According to r²SCAN, Ta4SiC2 in Cmcm has a calculated band gap with spin-orbit coupling of 0.00 eV.

At the HSE level, monoclinic Ba₂GeBiAs in P2₁/m shows a calculated band gap with spin-orbit coupling of 0.00 eV.

According to r²SCAN, tetragonal CuHfGe₂ in P4/nmm has a calculated band gap with spin-orbit coupling of 0.00 eV. When it is measured, the band gap is 0 eV (a metal, no gap).

According to r²SCAN+rVV10, monoclinic Sn₅RaBr₁₂ in C2/m has a calculated band gap with spin-orbit coupling of 1.95 eV.

At the HSE level, rhombohedral Sb₈Se₉ in R3̄m shows a calculated band gap with spin-orbit coupling of 0.00 eV.

According to r²SCAN, hexagonal Al₂PtHf₆ in P6̄2m has a calculated band gap with spin-orbit coupling of 0.00 eV.

At the r²SCAN level, cubic Ir₇Zr₄Ge₆ in Im3̄m shows a calculated band gap with spin-orbit coupling of 0.00 eV.

At the HSE level, orthorhombic ZrHfSi₂ in Pmn2₁ shows a calculated band gap with spin-orbit coupling of 0.00 eV.

At the HSE level, monoclinic ReOF₂ in C2/m shows a calculated band gap with spin-orbit coupling of 0.00 eV.

According to r²SCAN, TaNb2Co9 in R-3m has a calculated band gap with spin-orbit coupling of 0.00 eV.

According to r²SCAN, tetragonal BiCo₁₃La₆ in I4/mcm has a calculated band gap with spin-orbit coupling of 0.00 eV.

At the HSE level, HgSe in P42/mnm shows a calculated band gap with spin-orbit coupling of 0.00 eV. Measurements on HgSe (F-43m) find a band gap of 0.0 eV (zero-gap material).

At the HSE level, orthorhombic SnBa₂GeTe₅ in Cmc2₁ shows a calculated band gap with spin-orbit coupling of 0.00 eV.

According to r²SCAN+rVV10, CrMoTe4 in P1 has a calculated band gap with spin-orbit coupling of 0.00 eV.

At the r²SCAN level, tetragonal TlAu₂Li₅ in I4/mmm shows a calculated band gap with spin-orbit coupling of 0.00 eV.

At the r²SCAN level, orthorhombic Au₂Pd₄Ni in Cmmm shows a calculated band gap with spin-orbit coupling of 0.00 eV.

According to r²SCAN, tetragonal Al₃ZnAu₄Ca₂ in P4̄m2 has a calculated band gap with spin-orbit coupling of 0.00 eV.

According to r²SCAN+rVV10, rhombohedral AlIrCa₂ in R3m has a calculated band gap with spin-orbit coupling of 0.00 eV.

At the HSE level, hexagonal Nb₄InS₈ in P6₃/mmc shows a calculated band gap with spin-orbit coupling of 0.00 eV.

At the r²SCAN level, orthorhombic PbTlCa₄N₂ in Amm2 shows a calculated band gap with spin-orbit coupling of 0.00 eV.

At the r²SCAN+rVV10 level, monoclinic SnIn₂GeTe₄ in P2/m shows a calculated band gap with spin-orbit coupling of 0.00 eV.

At the HSE level, Sc6Ge2SiTe3 in C2/m shows a calculated band gap with spin-orbit coupling of 0.00 eV.

According to HSE, tetragonal AcPbO in P4/nmm has a calculated band gap with spin-orbit coupling of 0.00 eV.

At the r²SCAN level, SrYMg2Au4 in R-3m shows a calculated band gap with spin-orbit coupling of 0.00 eV.

According to r²SCAN, Sc2WAl3 in P63/mmc has a calculated band gap with spin-orbit coupling of 0.00 eV.

At the r²SCAN+rVV10 level, monoclinic U₂AgNa₃Se₆ in C2/m shows a calculated band gap with spin-orbit coupling of 0.08 eV.

At the HSE level, monoclinic Ga₈Gd₂₄O₄₇ in Pm shows a calculated band gap with spin-orbit coupling of 3.56 eV.

At the r²SCAN level, tetragonal Sn₃InPt₁₂ in P4/mmm shows a calculated band gap with spin-orbit coupling of 0.00 eV.

At the r²SCAN level, tetragonal Th₄YS₅ in I4/m shows a calculated band gap with spin-orbit coupling of 0.00 eV.

At the HSE level, Lu7AgGe4O20 in P1 shows a calculated band gap with spin-orbit coupling of 1.90 eV.

According to HSE, orthorhombic SnPdTe in Pca2₁ has a calculated band gap with spin-orbit coupling of 0.00 eV.

At the r²SCAN+rVV10 level, monoclinic OsPbAg₂Cl₈ in P2/m shows a calculated band gap with spin-orbit coupling of 0.00 eV.